Computed values

Crystal, Space group, System, Theory, Remark, Result, experiment
Hf2Rh3Al, P-3m1, -, DFT-r2SCAN, -, nearest neighbours (Rh–Al) 2.59 Å; nearest neighbours (Hf–Rh) 2.68 Å, -
Pt2CoFe, "Cm, monoclinic", "(010) facet, thickness t = 4.0 Å", vdW-DF-cx, -, density of states within about 0.2 eV of the Fermi level 1.118 states/eV per atom; spin polarisation near the Fermi level -68.25 %; largest spin moment on one atom 3.133 μB, -
CoPt, P4/nmm, -, DFT-r2SCAN, -, nearest neighbours (Co–Co) 2.41 Å; nearest neighbours (Co–Pt) 2.63 Å, -
BeMg2CdTe4, P-42m, -, DFT-r2SCAN, -, mean electron mass 0.19 m_e, -
ordered LiMg0.5Hg0.5F3, "R3, rhombohedral", uniaxial strain ∥ [0001]: +3%, DFT-HSE06, -, computed band gap 5.0 eV, -
AlZnY2, "P4/mmm, tetragonal", "(110) facet, thickness t = 10.0 Å", DFT-PBEsol, -, surface energy 1.2 J/m2, -
orthorhombic SiSe2, Ibam, As on Se's site, DFT-HSE06, -, zero phonon line (hole capture at charge -1) 1.61 eV; relaxation energy (hole capture at charge -1) 0.31 eV; mean phonon energy (hole capture at charge -1) 51 meV; classical barrier to nonradiative capture (hole capture at charge -1) 1.36 eV; emission peak if radiative (hole capture at charge -1) 1.30 eV; emission width at 300 K (hole capture at charge -1) 0.34 eV, -
C14H28Li4O20, "P-1, triclinic", -, r2SCAN+rVV10, -, nearest neighbours (H–O) 0.98 Å; nearest neighbours (H–C) 1.08 Å; nearest neighbours (C–O) 1.26 Å; nearest neighbours (C–C) 1.38 Å; nearest neighbours (Li–O) 1.93 Å, -
InP2S6, R3, at 600 K, r2SCAN+rVV10, "metallic, and in good metals electrons carry most of the heat; the lattice part leaves out scattering by electrons, so may be too high", lattice thermal conductivity (a) 1.6 W/(m K); lattice thermal conductivity (b) 1.6 W/(m K); lattice thermal conductivity (c) 0.51 W/(m K), -
CoZn2MnSe4, "P-42m, tetragonal", uniaxial strain ∥ [001]: +1.5%, MACE-MPA-0 (machine-learned potential), doubtful: it relaxed to a cell whose proportions differ from the given one's by over 8%, lowest optical phonon at the zone centre (negative if imaginary) 54.62 cm⁻¹, -
LaRhC2, P41, -, HSE06+SOC, -, undoped conductivity over relaxation time (300 K) 0.11 ×10¹⁸ per Ω m s; undoped conductivity over relaxation time (600 K) 1.7 ×10¹⁸ per Ω m s; undoped conductivity over relaxation time (900 K) 5.1 ×10¹⁸ per Ω m s, -
W4Nb2TaAg, "C2/m, monoclinic", -, DFT-PBEsol, -, density of states within about 0.2 eV of the Fermi level 0.759 states/eV per atom; shear modulus (Hill average) 92.59 GPa; Young's modulus (Hill average) 246.8 GPa; Poisson's ratio (Hill average) 0.333; longitudinal speed of sound in a polycrystal 4.913 km/s; transverse speed of sound in a polycrystal 2.460 km/s, -
Sb2STeSe, P2/m, -, rVV10, -, lowest optical phonon at the zone centre (negative if imaginary) 42.68 cm⁻¹, -
non-crystalline InGaZnO4, -, "In-site Te (TeIn), site-averaged", DFT-HSE06, this method failed its lab check; a learned potential made the glass, effective correlation energy U (charge +2) -0.93 eV; effective correlation energy U (charge +1) 2.56 eV, -
C18H8N2, "P21/c, monoclinic", -, r2SCAN+rVV10, -, distance to the next valence band 0.00 eV, -
AuTaZr2, "Pmmm, orthorhombic", -, DFT-r2SCAN, -, field gradient Vzz (Zr) 1.60 ×10²¹ V/m²; field gradient's asymmetry (Zr) 0.75; quadrupole coupling size (Zr) 6.81 MHz; highest NQR line (Zr) 1.88 MHz; field gradient Vzz (Ta) 25.7 ×10²¹ V/m²; field gradient's asymmetry (Ta) 0.58, -
ML PdS2 supported on RuAl(110), -, -, r2SCAN+rVV10 with HSE06 band edges, "the sheet didn't stay whole; this method failed a lab check: a barrier's change between two contacts, against spectra", electron barrier 0.81 eV; hole barrier 1.427 eV, -
AgPtPd2B, "P4/mmm, tetragonal", -, DFT-r2SCAN, "metallic, and in good metals electrons carry most of the heat", bulk over shear modulus 3.19; longitudinal sound speed 4.52 km/s; transverse sound speed 2.13 km/s; mean sound speed 2.39 km/s; Debye temperature 292 K; minimum lattice thermal conductivity 0.82 W/(m K), -
WTa3B4, "Amm2, orthorhombic", -, DFT-r2SCAN, -, absorption of a small sphere in water (400 to 700 nm) 15 μm²/μm³; absorption of a small sphere in water (700 to 1350 nm) 5.0 μm²/μm³, -
Pd3CaF9, "Cc, monoclinic", -, DFT-r2SCAN, -, volume 14 Å³/atom, -
SnMgSr2, "Fm-3m, cubic", -, DFT-r2SCAN, -, shear modulus 20.0 GPa; Young's modulus 48.5 GPa; Poisson ratio 0.22; density 3.93 g/cm³; hydrostatic bulk modulus 28.4 GPa; universal anisotropy index 1.1, -
ScTi2Zn2, C2/m, -, DFT-r2SCAN, -, field gradient Vzz (Sc) -2.17 ×10²¹ V/m²; field gradient's asymmetry (Sc) 0.32; quadrupole coupling size (Sc) 11.6 MHz; highest NQR line (Sc) 2.45 MHz, -
tetragonal MnFeAs, P4/nmm, -, DFT-r2SCAN, -, interband ε2 (3 eV) 11; interband ε2 (5 eV) 8.5, -
actinium oxide, "Cmcm, orthorhombic", -, DFT-HSE06, -, computed least direct gap 4.89 eV, -
LaPdIn4Ga2, P4/mmm, "neutral O interstitial, 32-atom cell", DFT-r2SCAN, -, density of states within about 0.4 eV of the Fermi level 0.285 states/eV per atom, -
V2TiO4, "Fd-3m, cubic", "neutral missing O atom (Va_O), at the O-rich extreme", r2SCAN+U, -, change of net moment 0.0 μB, -
Zn3Cu2Sr, "Cmcm, orthorhombic", -, DFT-r2SCAN, -, bulk modulus 71 GPa, -
Cs2Sc2PaS6, C2/m, -, r2SCAN+rVV10, -, site moments (Pa) 0.88 μB, -
Ga2YbP2, "P-3m1, trigonal", -, DFT-PBEsol, -, volume 19 Å³/atom, -
non-crystalline SiAsTeSe (atomic ratio Si:As:Te:Se = 9:20:41:30), -, -, r2SCAN+rVV10, a learned potential made the glass, density 4.756 g/cm³; Young's modulus 16.824 GPa; mean coordination 2.440; mean bond length 2.536 Å; formation energy -0.043 eV/atom, -
HfGa2-type Al2Ti, -, (001) in-plane biaxial strain of -0.75%, DFT-r2SCAN, -, volume 16 Å³/atom, unstrained Al2Ti (Cmmm): volume 16.09 Å³/atom (diffraction)
ordered HgS0.8Te0.2, "I-4, tetragonal", -, TASK, doubtful: the gap is so narrow that the bands may be crossed or inverted, computed smallest direct gap 0.138 eV, -